formula	symmetry	system	lab value	theory	remark	result
tetragonal ordered Mg$_{0.75}$Cd$_{0.25}$Te	P$\bar{4}$m2	Co$_{\mathrm{Mg}}$, Wyckoff position 2f (0.5, 0.5, 0.25), growth conditions most favorable for the defect	-	r2SCAN+rVV10 with HSE06 band edges	-	midgap formation energy 0.57 eV
tetragonal Na$_{4}$(BH$_{4}$)$_{3}$Br	P$\bar{4}$2m	-	-	r2SCAN+rVV10	-	B$_{0}$ 24 GPa
Ba2MnSe4	Fmmm	-3% uniaxial strain along [100]	-	BEEF-vdW	not the ground state; doubtful: the average over energy may be far from the value at the Fermi level itself, and can even change the other way	mean density of states in a window of roughly ±0.4 eV centred on E$_{F}$ 0.669 states/eV per atom
orthorhombic Cr$_{3}$B$_{4}$ (chromium boride)	Immm	-	volume = 8.20 Å³/atom (diffraction)	BEEF-vdW	-	cell volume per atom 8.0 Å³/atom
Ti$_{2}$InN(0001) [P6$_{3}$/mmc] on a SrMg$_{2}$Bi$_{2}$(0001) [P$\bar{3}$m1] substrate	-	-	-	r2SCAN+rVV10	-	shortest interatomic distance across the interface 2.90 angstrom; interface dipole potential step ΔV 2.14 eV
tetragonal La$_{2}$AgSb (lanthanum silver antimonide)	P4/mmm	-	-	r2SCAN+rVV10	-	imaginary dielectric function ε$_{2}$ (interband only) at 0.5 eV 35; imaginary dielectric function ε$_{2}$ (interband only) at 0.75 eV 37; imaginary dielectric function ε$_{2}$ (interband only) at 1 eV 32; imaginary dielectric function ε$_{2}$ (interband only) at 1.25 eV 23; imaginary dielectric function ε$_{2}$ (interband only) at 1.5 eV 17; imaginary dielectric function ε$_{2}$ (interband only) at 2 eV 12
rhombohedral ordered MgS$_{0.5}$Te$_{0.5}$	R3m	-	-	PBEsol	without LO-TO splitting	highest Γ-point phonon frequency 367 cm⁻¹
SrTl(110) [Pm$\bar{3}$m] on an AuSn(10$\bar{1}$1) [P6$_{3}$/mmc] substrate	-	-	-	r2SCAN+rVV10	-	work of separation W$_{sep}$ 1.66 J/m^2; shortest interatomic distance across the interface 2.71 angstrom; contact potential difference V$_{CPD}$ -1.47 eV
SrZn4Sn	F-43m	-	-	r2SCAN	-	formation energy per atom -0.06 eV per atom
trigonal PbBPO$_{5}$	P3$_{1}$21	-	-	r2SCAN	-	largest electronic linear electro-optic coefficient r^el 0.03 pm/V
Zn2TiSnO6	R3	-	-	HSE06+BSE	-	binding energy of the lowest Q = 0 exciton 0.402 eV; photon energy of the first optically allowed exciton resonance 4.108 eV; 589 nm refractive index with excitonic contributions included 2.292
monoclinic Y$_{4}$AlTeSe$_{2}$	P2/m	-	-	r2SCAN+rVV10	-	imaginary dielectric function ε$_{2}$ (interband only) at 0.5 eV 25; imaginary dielectric function ε$_{2}$ (interband only) at 0.75 eV 25; imaginary dielectric function ε$_{2}$ (interband only) at 1 eV 20; imaginary dielectric function ε$_{2}$ (interband only) at 1.25 eV 14; imaginary dielectric function ε$_{2}$ (interband only) at 1.5 eV 12; imaginary dielectric function ε$_{2}$ (interband only) at 2 eV 8.9